[r²SCAN] rock-salt CsI: mean linear thermal expansion coefficient at 300 K = 38.45 10⁻⁶/K, mean Grüneisen parameter at 300 K = 1.593, heat capacity at constant pressure at 300 K = 52.38 J/(mol K), entropy at 298.15 K = 125.96 J/(mol K) [experimental value: CsI (Pm-3m): linear thermal expansion coefficient = 48.3 10⁻⁶/K, Grüneisen parameter = 2 (expansion), heat capacity = 52.8 J/(mol K) (298.15 K, evaluated compilation), standard entropy = 123 J/(mol K) (298 K)]
[r²SCAN] YFe2Ga (Pmma): energy above hull = 87 meV/atom, cohesive energy = 4.37 eV/atom, states at Fermi level = 0.53 per eV per atom, unenhanced Sommerfeld coefficient = 5.00 mJ/(mol K²), density = 6.55 g/cm³